First-principles data

Calculations on β-Cu2V2O7 (C2/c) with r2SCAN+U yield a formation energy per atom of -1.8 eV atom⁻¹.

Calculations on B2 thallium monobromide with HSE06 yield a formation energy per atom of -0.9 eV atom⁻¹. In the lab, it shows a formation enthalpy of -41.2 kcal/mol (298 K).

With r2SCAN+rVV10, we obtain for cubic La3Pt3Sb4 (#220) a formation energy per atom of -1.2 eV atom⁻¹.

With r²SCAN, we obtain for orthorhombic Sc2Co2Zn (#71) a formation energy per atom of -0.3 eV atom⁻¹.

With r²SCAN, we obtain for orthorhombic ordered TiGe0.25Si1.75 (#24) a formation energy per atom of -0.5 eV atom⁻¹.

Calculations on tetragonal Ca2PtAuN (#123) with r²SCAN yield a formation energy per atom of -0.8 eV atom⁻¹.

With r²SCAN, we obtain for tetragonal Fe3IrCd (#123) a formation energy per atom of 0.0 eV atom⁻¹.

Calculations on hexagonal rhenium ditelluride (#187) with r2SCAN-L (remark: doubtful: it includes the strain energy of another functional's geometry) yield a formation energy per atom of 0.1 eV atom⁻¹.

Calculations on Mg2Cu (Fddd) (on the r2SCAN structure) with RPA yield a formation energy per atom of -0.1 eV atom⁻¹. Experimentally, it has a formation enthalpy of -0.09121 eV/atom (powder, solution calorimetry in liquid tin).

With r²SCAN, we obtain for tetragonal CaRuSn4 (#140) a formation energy per atom of -0.3 eV atom⁻¹.

Calculations on Y3Ge2 (P4/mbm) with optB86b-vdW yield a formation energy per atom of -0.9 eV atom⁻¹.

With HSE06, we obtain for hexagonal YNb3O6 (#189) a formation energy per atom of -2.9 eV atom⁻¹.